Compound	Symmetry	System	experimental value	Theory	Remark	Result
LiCaAlN2	P21/c	electrons	-	r²SCAN + spin-orbit coupling	-	maximum power factor per unit relaxation time (PF/τ) at room temperature 16 ×10¹⁰ W/(m K² s); maximum power factor per unit relaxation time (PF/τ) at 600 K 42 ×10¹⁰ W/(m K² s); maximum power factor per unit relaxation time (PF/τ) at 900 K 66 ×10¹⁰ W/(m K² s)
Ba2AuN	R-3m	-	-	PET-MAD-S 1.6 (machine-learned potential)	-	V/N 28.1 Å3/atom
PtCu	P-6m2	-	PtCu (R-3m): Debye temperature 314 K (from the low-temperature heat capacity, on a sample with 50.44 at.% Pt)	r2SCAN	metallic, and in good metals electrons carry most of the heat	bulk modulus divided by modulus of rigidity 2.81; longitudinal sound velocity 4.51 km s⁻¹; shear sound velocity 2.21 km s⁻¹; average sound speed v_avg 2.49 km s⁻¹; T_Debye 310 K; κ_min 0.87 W m⁻¹ K⁻¹
BaFe2TiO6	C2	-	-	r²SCAN+U	-	maximum local magnetic moment 3.95 μB; magnetization 0.00 T; energy advantage of parallel spin alignment over the best alternative arrangement -87 meV per magnetic atom